Formula, Symmetry, Case, Method, Volume [A^3/atom], experiment
Mg5ZnO6, C2/m, -, HSE06, 9.3, -
B₂NP, "P4̄m2, no. 115", external pressure of 2 GPa, MS2, 8.6, -
eta-AuSn₄, "Ccce, no. 68", -, AM05, 24.8, AuSn4 (Aea2): volume = 24.84 Å³/atom (diffraction)
hcp Y, P63/mmc, -, PBEsol, 31.4, volume = 33.01 Å³/atom (diffraction)
HgCdS₂, "Cm, no. 8", -, HSE06, 25.7, -
N, "C222₁, no. 20", external pressure of 2 GPa, r2SCAN+D3(BJ)-ATM, 16.2, -
K2TiSi3O9, P63/m, -, HSE06, 13.3, volume = 13.16 Å³/atom (diffraction)
matlockite-type PbBrF, -, -, "PBEsol, at 300 K with vibrations, on the crystal relaxed again in that", 22.3, volume = 22.10 Å³/atom (diffraction)
Ga₆NP₅, "P3m1, no. 156", -, PBEsol, 18.6, -
TaIn, "P2₁3, no. 198", -, PBEsol, 19.6, -
MgZn₂In₄Al₃SnSbN₁₂, "P1, no. 1", -, r2SCAN, 13.2, -
Li₈Sn, "I4/mmm, no. 139", -, PBEsol, 18.8, -
chalcopyrite MgGeSb₂, -, -, r2SCAN, 31.4, -
Sn₂GeSi, "R3̄m, no. 166", biaxially strained by -1.2% in the (112̄0) plane, PET-OMat-S (machine-learned potential), 28.5, -
LiThRhGe2, I-4m2, -, r2SCAN, 18.3, -
TlRe2O2F6, C2/m, -, r2SCAN, 14.5, -